1. CrO₅P in Cc, no. 9: r2SCAN+U largest sphere-integrated spin magnetic moment 0.82 Bohr magnetons, altermagnetic stabilisation energy, min E_other − min EAM -3.8 meV per magnetic atom
2. Bi₂SrZn in I4/mmm, no. 139, hole transport: r2SCAN + spin-orbit coupling (remark: The undoped crystal's own electrons and holes change the coefficient by 10 μV/K or more up to 10²⁰ per cm³ at 300 K, up to 10²¹ at 600 K and up to 10²¹ at 900 K, and the second set's often at heavier doping and lower temperature too. Those values, of which some even have their sign reversed, hang on the overlap, and on giving electrons and holes the same relaxation time. r2SCAN can close a real gap. HSE06 gives these bands no gap) absolute Seebeck coefficient S(T = 900 K) at doping level N = 1e+18 cm⁻³ -51 μV/K, absolute Seebeck coefficient S(T = 900 K) at doping level N = 1e+19 cm⁻³ -50 μV/K, absolute Seebeck coefficient S(T = 900 K) at doping level N = 1e+20 cm⁻³ -44 μV/K, absolute Seebeck coefficient S(T = 900 K) at doping level N = 1e+21 cm⁻³ 15 μV/K
3. BaCl₆Ni in R3̄m, no. 166, at 4 GPa: M06-SX strong-absorption onset (α = 10 μm⁻¹) 1.974 eV, reflectance (589 nm) 35.73 %, real part of the complex refractive index at 589 nm 3.686, extinction coefficient k at 589 nm 0.991, real part of the complex refractive index at 193 nm 1.290, extinction coefficient k at 193 nm 0.309
4. Ba3Bi4O12 in Im-3m: r2SCAN 5p orbital population per Ba atom (occupied states) 5.9, centroid of the occupied Ba 5p PDOS (EF = 0) -11.71 eV, 6s orbital population per Bi atom (occupied states) 1.2, centroid of the occupied Bi 6s PDOS (EF = 0) -9.33 eV, 6p orbital population per Bi atom (occupied states) 1.1, centroid of the occupied Bi 6p PDOS (EF = 0) -5.04 eV
5. C₃₁H₁₉N₃ in Cc, no. 9, at 4.5 GPa: PET-OMat-S+D3(BJ) (machine-learned potential) cell volume per atom 8.2 Å3/atom; vs experimental value: C31H19N3 (Cc) at ambient pressure: volume = 10.31 Å³/atom (102 K, diffraction)
6. NiAs-type manganese selenide in P6₃/mmc, no. 194: HSE06 cell volume per atom 20.2 Å3/atom; vs experimental value: MnSe (P63mc): volume = 24.70 Å³/atom (diffraction)
7. PdV3O9 in C2/c: r2SCAN 11 component of the elastic stiffness tensor in Voigt notation 65.1 GPa, 12 component of the elastic stiffness tensor in Voigt notation 30.0 GPa, 13 component of the elastic stiffness tensor in Voigt notation 14.7 GPa, 22 component of the elastic stiffness tensor in Voigt notation 81.1 GPa, 23 component of the elastic stiffness tensor in Voigt notation 27.0 GPa, 33 component of the elastic stiffness tensor in Voigt notation 46.8 GPa
8. BeN₄Si₂Zn in I4̄, no. 82: r2SCAN mh (∥ ab) 1.5 mₑ, hole effective mass along the c axis 26 mₑ
9. Al₆BaRh in P4/mmm, no. 123: r2SCAN 5p orbital population per Ba atom (occupied states) 5.9, centroid of the occupied Ba 5p PDOS (EF = 0) -13.14 eV, 4d orbital population per Rh atom (occupied states) 8.6, centroid of the occupied Rh 4d PDOS (EF = 0) -2.73 eV, 3p orbital population per Al atom (occupied states) 2.2, centroid of the occupied Al 3p PDOS (EF = 0) -2.86 eV
10. GePrTi in P4/nmm, no. 129: r2SCAN shortest Ti–Ge distance 2.73 Å, shortest Pr–Ge distance 3.11 Å
11. AlO₄TiTl in Imm2, no. 44: r2SCAN shifted to the HSE06 gap RI (long-wavelength limit) 1.87, electronic contribution to the dielectric constant 3.50, real part of the complex refractive index at 589 nm 1.91, double refraction at long wavelengths 0.043, birefringence value (Δn) at λ = 589 nm 0.047, Abbe number 29
12. AlRh₅Ti₂ in Pbam, no. 55: r2SCAN Vzz(Ti) -0.72 ×10²¹ V/m², asymmetry parameter η of the Ti EFG tensor 0.23, magnitude of CQ(Ti) 4.28 MHz, highest ν_NQR(Ti) 0.913 MHz, Vzz(Al) 1.33 ×10²¹ V/m², asymmetry parameter η of the Al EFG tensor 0.55
13. Nb₂Se₄Ta in C2/m, no. 12: r2SCAN magnetization M 0.00 μB/atom
14. BaN₂O₂Si₂ in Cmc2₁, no. 36: r2SCAN shifted to the HSE06 gap photon energy at which the direct absorption coefficient reaches 1 μm⁻¹ 5.83 eV, theoretical onset–gap separation (E_onset − E_gap) 1.38 eV, photon energy at which the direct absorption coefficient reaches 10 μm⁻¹ 6.84 eV, optical absorption coefficient for vertical transitions at a wavelength of 589 nm 0.00 per μm, theoretical maximum power conversion efficiency of a 0.5 μm thick solar cell from direct absorption 0.0 %
15. KLiSe₃Ti in C2/c, no. 15: r2SCAN+rVV10 shifted to the HSE06 gap theoretical onset–gap separation (E_onset − E_gap) 0.03 eV, photon energy at which the direct absorption coefficient reaches 10 μm⁻¹ 2.11 eV, optical absorption coefficient for vertical transitions at a wavelength of 589 nm 9.9 per μm, theoretical maximum power conversion efficiency of a 0.5 μm thick solar cell from direct absorption 30.2 %
16. lanthanum aluminate (LaAlO₃) in C2/c, no. 15: an optimally tuned hybrid with spin-orbit coupling theoretical electronic band gap 7.30 eV; vs experimental value: LaAlO3 (perovskite, R-3c): band gap = 5.6 eV
17. PSiTa₂ in P4mm, no. 99: r2SCAN room-temperature resistivity 29.0 uOhm cm
18. BaMg2P2 in P-3m1, C on P's site: r2SCAN+rVV10 with HSE06 band edges zero-phonon line (ZPL) for electron capture at q = 0 0.99 eV, lattice relaxation energy for electron capture by the 0 charge state 0.37 eV, mean phonon energy ħω for electron capture at q = 0 32 meV, S (Huang–Rhys, lower bound) for e⁻ capture at q = 0 11.4, classical barrier for nonradiative electron capture in the 0 charge state 0.26 eV, vertical emission energy for radiative electron capture by the 0 state 0.62 eV
19. SrRhO3 in Cmcm: r2SCAN density of electronic states at εF 0.27 per eV per atom
20. LaPt2Al4Si in P4/nmm: r2SCAN magnitude of CQ(Al) 7.18 MHz, highest ν_NQR(Al) 2.09 MHz, Vzz(Si) -1.45 ×10²¹ V/m², asymmetry parameter η of the Si EFG tensor 0.00
21. CF₂Sc₂ in P3̄m1, no. 164, B on the C site: r2SCAN+rVV10 with HSE06 band edges PL FWHM (300 K, hole capture, initial charge -1) 0.48 eV
22. Hf₀.₃Zr₀.₂₅Ti₀.₂₃Al₀.₂₂O₁.₈₉ glass: r2SCAN+rVV10 (remark: a learned potential made the glass) harmonic vibrational heat capacity per unit mass at 100 K 0.158 J/g·K, harmonic vibrational heat capacity per unit mass at 150 K 0.250 J/g·K, harmonic vibrational heat capacity per unit mass at 200 K 0.326 J/g·K, harmonic vibrational heat capacity per unit mass at 250 K 0.384 J/g·K, harmonic vibrational heat capacity per unit mass at 300 K 0.427 J/g·K, harmonic vibrational heat capacity per unit mass at 400 K 0.483 J/g·K
23. C₁₄H₁₁LiO₄ in P1̄, no. 2, N on the O site, site multiplicity 2, Wyckoff letter i, coordinates 0.47, 0.93, 0.12: r2SCAN+rVV10 with HSE06 band edges zero-phonon line (ZPL) for electron capture at q = 0 2.27 eV, classical barrier for nonradiative electron capture in the 0 charge state 0.02 eV
24. AlCu₂GaO₄ in C2/m, no. 12, temperature: 300: r2SCAN lattice thermal conductivity along [001] at 300 K obtained by solving the BTE with r2SCAN force constants 20.30 W/(m·K)